We ran PBEsol+D3(BJ) on orthorhombic Ag₂BiSbS₂Cl₄ (space group Amm2, no. 38) and found that its calculated smallest direct gap is 0.912 eV.

When rhombohedral AlBAs₂ (space group R3m, no. 160) (biaxially strained by -1% in the (0001) plane) is calculated with TPSS, the calculated smallest direct gap is 0.671 eV.

We ran PBE0 on rhombohedral Li₂InAsI₆ (space group R3̄, no. 148) and found that its calculated smallest direct gap is 2.731 eV.

When trigonal Cd₇MgS₆Se₂ (space group P3m1, no. 156) is calculated with GGA-PBEsol, the calculated smallest direct gap is 0.817 eV.

We ran r²SCAN on Cd2Be2S3Se (space group R3m) (-1.5% uniaxial strain along [1-100], other dimensions held) and found that its calculated smallest direct gap is 2.043 eV.

When Ca3Hf2O7 (space group I4/mmm) is calculated with HSE, the calculated smallest direct gap is 5.508 eV.

Measurements on Lu2O3 (cubic, Ia-3) find a band gap of 5.8 eV. We ran r²SCAN on rhombohedral Lu₂O₃ (space group R3̄, no. 148) and found that its calculated smallest direct gap is 4.326 eV.

When Rb2LuGaBr6 (space group R-3) is calculated with revTPSS, the calculated smallest direct gap is 3.434 eV.

When monoclinic HfSSe (space group P2₁/m, no. 11) is calculated with evGW@r2SCAN, the calculated smallest direct gap is 2.187 eV.

Measurements on MoO3 (orthorhombic alpha-MoO3, Pnma) find a smallest direct gap of 3.2 eV (nanostructure, diffuse reflectance spectroscopy). When alpha-MoO3 (space group Pnma) (+1.6% biaxial strain in the (100) plane, other dimensions held) is calculated with HSE, the calculated smallest direct gap is 4.351 eV.

When CaAg2GeS4 (space group I222) (-0.75% uniaxial strain along [100]) is calculated with HSE, the calculated smallest direct gap is 1.767 eV.

When monoclinic Ag₃InP₂O₈ (space group C2/m, no. 12) (biaxially strained by +1.5% in the (001) plane) is calculated with AK13, the calculated smallest direct gap is 2.822 eV.

We ran optB86b-vdW on tetragonal AuInGa₄Se₈ (space group P4̄2m, no. 111) (remark: doubtful: the gap is so narrow that the bands may be crossed or inverted) and found that its calculated smallest direct gap is 0.302 eV.

When tetragonal CaSn₂S₃ (space group I4/mmm, no. 139) is calculated with r2SCANh (remark: doubtful), the calculated smallest direct gap is 0.715 eV.

When CdHgZn2Se4 (space group P3m1) (+6.75% shear strain between [11-20] and [1-100]) is calculated with HSE, the calculated smallest direct gap is 0.920 eV, the strain energy is 7.090 meV atom⁻¹ and the shearing stress (τ) is 1.283 GPa.

When KLiMgTe2 (space group P3m1) is calculated with r²SCAN, the calculated smallest direct gap is 2.437 eV.